First-principles data

Ba4Ga3Sn [Pmm2]
functional: DFT (r2SCAN)
energy above hull: 75 meV/atom
cohesive energy: 3.04 eV/atom
states at Fermi level: 0.61 per eV per atom
unenhanced Sommerfeld coefficient: 11.52 mJ/(mol K²)
density: 4.95 g/cm³
formation energy with spin-orbit coupling: -0.554 eV/atom

Sc4Ru3Ag [R-3m]
functional: DFT (r2SCAN)
energy above hull: 17 meV/atom
cohesive energy: 5.28 eV/atom
states at Fermi level: 0.41 per eV per atom
unenhanced Sommerfeld coefficient: 7.68 mJ/(mol K²)
density: 7.22 g/cm³

ordered Ba0.5Ca1.5Ag [C2/m]
functional: DFT (r2SCAN)
energy above hull: 57 meV/atom
cohesive energy: 2.50 eV/atom
states at Fermi level: 0.75 per eV per atom
unenhanced Sommerfeld coefficient: 5.28 mJ/(mol K²)
density: 3.72 g/cm³

Th2Cd3Sn3 [Pmmm]
functional: DFT (r2SCAN)
energy above hull: 29 meV/atom
cohesive energy: 3.48 eV/atom
states at Fermi level: 0.56 per eV per atom
unenhanced Sommerfeld coefficient: 10.48 mJ/(mol K²)
density: 9.23 g/cm³
formation energy with spin-orbit coupling: -0.372 eV/atom

La2Zn3Al6 [P-62m]
functional: DFT (r2SCAN)
energy above hull: 28 meV/atom
cohesive energy: 3.49 eV/atom
states at Fermi level: 0.26 per eV per atom
unenhanced Sommerfeld coefficient: 6.8 mJ/(mol K²)
density: 4.75 g/cm³

LiRaAgAs2 [I-4m2]
functional: DFT (r2SCAN)
energy above hull: 0.0 meV/atom
cohesive energy: 3.09 eV/atom
states at Fermi level: 0.09 per eV per atom
unenhanced Sommerfeld coefficient: 1.05 mJ/(mol K²)
density: 6.87 g/cm³
formation energy with spin-orbit coupling: -0.759 eV/atom

PuRu3B2 [P6/mmm]
functional: DFT (r2SCAN)
energy above hull: 0.0 meV/atom
cohesive energy: 6.22 eV/atom
states at Fermi level: 0.89 per eV per atom
unenhanced Sommerfeld coefficient: 12.60 mJ/(mol K²)
density: 12.06 g/cm³
formation energy with spin-orbit coupling: -0.482 eV/atom

Heusler Ru2NbAl
functional: DFT (r2SCAN)
energy above hull: 0.0 meV/atom
cohesive energy: 6.40 eV/atom
states at Fermi level: 0.04 per eV per atom
unenhanced Sommerfeld coefficient: 0.32 mJ/(mol K²)
density: 9.18 g/cm³

HfB [Cmcm]
functional: DFT (r2SCAN)
energy above hull: 25 meV/atom
cohesive energy: 7.05 eV/atom
states at Fermi level: 0.39 per eV per atom
unenhanced Sommerfeld coefficient: 1.86 mJ/(mol K²)
density: 12.18 g/cm³
formation energy with spin-orbit coupling: -0.780 eV/atom
experimental value: HfB (cubic, Fm-3m): density = 12.8 g/cm³ (theoretical density); HfB (phase not stated): formation enthalpy = -47 kcal/mol (298 K)

BaMg4Ge2Si [P4/mmm]
functional: DFT (r2SCAN)
energy above hull: 12 meV/atom
cohesive energy: 3.09 eV/atom
states at Fermi level: 0.09 per eV per atom
unenhanced Sommerfeld coefficient: 1.68 mJ/(mol K²)
density: 3.64 g/cm³

Sc6BiSb5 [C2/m]
functional: r2SCAN+rVV10
energy above hull: 2 meV/atom
cohesive energy: 4.57 eV/atom
states at Fermi level: 0.15 per eV per atom
unenhanced Sommerfeld coefficient: 4.2 mJ/(mol K²)
density: 5.92 g/cm³
formation energy with spin-orbit coupling: -1.083 eV/atom

TlMnUS3 [Cmcm]
functional: DFT (r2SCAN)
energy above hull: 47 meV/atom
cohesive energy: 4.54 eV/atom
states at Fermi level: 0.22 per eV per atom
unenhanced Sommerfeld coefficient: 3.06 mJ/(mol K²)
density: 6.43 g/cm³
formation energy with spin-orbit coupling: -1.232 eV/atom

ScNbMo14 [Cmmm]
functional: DFT (r2SCAN)
energy above hull: 27 meV/atom
cohesive energy: 5.58 eV/atom
states at Fermi level: 0.50 per eV per atom
unenhanced Sommerfeld coefficient: 18.7 mJ/(mol K²)
density: 9.63 g/cm³

Zr5Sb3 [P63/mcm]
functional: DFT (r2SCAN)
energy above hull: 21 meV/atom
cohesive energy: 5.28 eV/atom
states at Fermi level: 0.69 per eV per atom
unenhanced Sommerfeld coefficient: 13.12 mJ/(mol K²)
density: 7.55 g/cm³
formation energy with spin-orbit coupling: -0.770 eV/atom
experimental value: Sommerfeld coefficient = 24.08 mJ/(mol K²) (down to 0.4 K, from the heat capacity, on a polycrystal)

MnRuRh4 [P4/mmm]
functional: DFT (r2SCAN)
energy above hull: 33 meV/atom
cohesive energy: 5.34 eV/atom
states at Fermi level: 1.03 per eV per atom
unenhanced Sommerfeld coefficient: 14.64 mJ/(mol K²)
density: 11.55 g/cm³

Ca2Zn5Ge3 [Ibam]
functional: DFT (r2SCAN)
energy above hull: 9 meV/atom
cohesive energy: 2.71 eV/atom
states at Fermi level: 0.16 per eV per atom
unenhanced Sommerfeld coefficient: 3.7 mJ/(mol K²)
density: 5.57 g/cm³